Computed values

HSE06 gives orthorhombic Au$_{2}$GeTe$_{3}$ in Imm2 a theoretical band gap of 0.0 eV.
r2SCAN gives monoclinic Sc$_{5}$MgP$_{6}$ in C2/m a mean imaginary dielectric constant ε₂ due to interband transitions at wavelengths of 800 to 2500 nm of 13.
r2SCAN predicts that tetragonal MgVCu$_{4}$Al$_{2}$ in P4/mmm has a shortest Cu–Al distance of 2.57 Å, a shortest V–Cu distance of 2.57 Å and a shortest Mg–Cu distance of 2.61 Å.
r2SCAN gives zircon-type ytterbium orthovanadate(110) surface (terminated by half a plane of O over half a plane of YbV, half a plane of O and 2 O) a half the trace of the surface stress tensor (tensile positive) of 1.5 N/m.
r2SCAN+rVV10 gives triclinic C$_{36}$H$_{28}$CuN$_{2}$O$_{2}$ in P$\bar{1}$ a μ_N of 0.05 μB, a μ_Cu of 0.62 μB and a μ_O of 0.07 μB.
PBEsol gives monoclinic PuGe$_{2}$ in C2/c (under uniaxial strain of +0.75% in the [001] direction) (remark: doubtful: the cells may differ in a second way, such as a distortion that only some of them made, so their differences needn't come from the stated change) a cell volume per atom of 20 Å³ per atom. As measured, unstrained PuGe2 (I41/amd) has a volume of 19.36 Å³/atom (diffraction).
r2SCAN+rVV10 with HSE06 band edges gives oxygen on the nitrogen site (O$_{N}$) in triclinic C$_{11}$H$_{10}$Cu$_{2}$I$_{2}$N$_{2}$S in P$\bar{1}$ (Wyck. 2i, x/a = 0.13, y/b = 0.42, z/c = 0.38) (remark: further charges may be stable) a number of unpaired electrons (q = 0) of 1 and a number of unpaired electrons (q = -1) of 0.00.
vdW-DF3-opt2 predicts that bismuthinite (Bi2S3) in Pnma has a cell volume per atom of 25 Å³ per atom. In the lab, it shows a volume of 25.11 Å³/atom (diffraction).
r2SCAN+rVV10 predicts that monoclinic Er(OH)$_{2}$Cl in P2$_{1}$/m has an avg. Bader charge (Er) of 2.25 e, an avg. Bader charge (O) of -1.33 e, an avg. Bader charge (H) of 0.59 e and an avg. Bader charge (Cl) of -0.77 e.
r2SCAN+U gives Sc2VO5 in P1 a formation energy relative to the convex hull of 0.0 meV atom⁻¹ and a ρ$_{calc}$ of 4.16 g/cm3.
r2SCAN+rVV10 with HSE06 band edges predicts that the cubic PbS(100)/tetragonal AlInAs$_{2}$(001) [zincblende (100)] interface has an E$_{v}$(PbS) - E$_{v}$(AlInAs$_{2}$) of 0.0874 eV.
r2SCAN gives tetragonal MnNi$_{7}$As$_{2}$ in I4/mmm a maximum local magnetic moment of 3.68 μB, a magnetization of 0.00 T, a magnitude of the spin polarisation of the Fermi-level density of states of 0.00 % and a FM stabilisation energy against the most favourable competing order of -14 meV per magnetic atom.
r2SCAN gives tetragonal europium fluorochloride in P4/nmm a bulk modulus divided by modulus of rigidity of 2.00, a v$_{l}$ of 3.98 km/s, a transverse acoustic velocity of 2.18 km/s, a Debye velocity of 2.43 km/s, a characteristic Debye temperature Θ of 269 K and a minimum lattice thermal conductivity of 0.64 W/(m·K).
r2SCAN+rVV10 predicts that monoclinic Tl$_{4}$InBr$_{7}$ in C2/m has a formation enthalpy of -0.9 eV atom⁻¹.
r2SCAN0 predicts that Pb4Ga4GeS12 in P-421c (on the r2SCAN structure) has a theoretical minimum direct band gap of 4.13 eV. Experimentally, it has a band gap of 2.35 eV (optical spectrum).
r2SCAN+rVV10 predicts that orthorhombic SrYAuTeSe$_{2}$ in Cmcm has a main component V$_{zz}$ of the EFG tensor at Sr of -2.22 ×10²¹ V/m², an EFG asymmetry parameter η at the Sr site of 0.62, a magnitude of C$_{Q}$(Sr) of 16.3 MHz, a max. NQR freq. (Sr) of 2.64 MHz, a main component V$_{zz}$ of the EFG tensor at Y of 3.41 ×10²¹ V/m² and an EFG asymmetry parameter η at the Y site of 0.09.
r2SCAN gives cubic Tl$_{3}$BiO$_{3}$(110) surface in P2$_{1}$3 a surface ionisation energy of 4.8 eV.
r2SCAN+rVV10 gives cubic Sr$_{4}$As$_{2}$Se in Fd$\bar{3}$m a shear modulus μ of 8.8 GPa, a Young's modulus E of 24.2 GPa, a ν of 0.38, a ρ$_{calc}$ of 3.57 g/cm3, a bulk modulus under hydrostatic loading of 32.6 GPa and an A$_{U}$ of 1.0.
r2SCAN+U+rVV10 shifted to the HSE06 gap gives SrFe2Cl8 in C2/c a long-wavelength refractive index of 1.80, an electronic contribution to the dielectric constant of 3.23, a real refractive index (589 nm) of 1.86, a birefringence Δn at long wavelengths of 0.104, a Δn at 589 nm of 0.136 and a reciprocal dispersive power of 15.
r2SCAN gives hexagonal Ba$_{3}$MgSb$_{2}$O$_{9}$ in P6$_{3}$/mmc (T = 300 K) a median mean free path of heat carriers of 20 nm, a v$_{median}$ of heat-carrying phonons of 2.6 km/s and a median heat-carrier lifetime of 6.7 ps.
r2SCAN gives Y3BiS6 in P21/m an electron effective mass along b of 0.48 m_e and an electron effective mass along c of 2.2 m_e.
r2SCAN predicts that CsCl-type ScRh has an average Sc vibrational frequency ω$_{av}$ of 219 1/cm and an average Rh vibrational frequency ω$_{av}$ of 137 1/cm.
PBEsol, with the gap widened to HSE06's gives zinc-blende indium(III) phosphide a high-frequency dielectric constant with the band gap corrected to the HSE06 value of 9.2 and a static permittivity ε$_{s}$ (HSE06-corrected band gap) of 11.9.
r2SCAN+rVV10 gives trigonal SbS$_{2}$ in P$\bar{3}$m1 a net spin moment of 0.0 μB per atom.
MACE-MPA-0 (machine-learned potential) predicts that trigonal Rb$_{2}$LiTiCl$_{6}$(10$\bar{1}$0) surface in P$\bar{3}$m1 (6.0-Å-thick slab) has a specific surface energy of 0.1 J m⁻².
r2SCAN predicts that hexagonal ScRhSn in P6$_{3}$/mmc has a DOS at E$_{F}$ with SOC of 0.42 per eV per atom.
r2SCAN predicts that monoclinic Na3Mg2US6 in C2/m, monoclinic has a largest local spin moment inside an integration sphere of 1.20 μB.
r2SCAN predicts that trigonal sodium hexachlororhodate in P$\bar{3}$1c has an electron polaron coupling constant α of 7.53 and an average longitudinal optical (LO) phonon energy of 25 meV.
r2SCAN predicts that a neutral vacant oxygen site (Va$_{O}$) (site 1 of 2) in monoclinic HCrO$_{2}$ in Cc (32-atom supercell) has a mean outward relaxation of the nearest neighbours around the defect of -1.175 Å and a displacement d$_{max}$ of the most displaced host atom of 1.179 Å.
r2SCAN+rVV10 predicts that NpSb3S6 in P21/m has a theoretical band gap of 0.3 eV.
r2SCAN+U+rVV10 gives triclinic KCu$_{2}$MnCl$_{8}$ in P$\bar{1}$ a spacing between the uppermost valence band and the next one of like spin of 0.07 eV.
PBE0@PBE predicts that tetragonal K$_{3}$SeO$_{4}$F in I4/mcm (under +0.75% shear between [100] and [001]) has a theoretical lowest direct bandgap of 7.071 eV.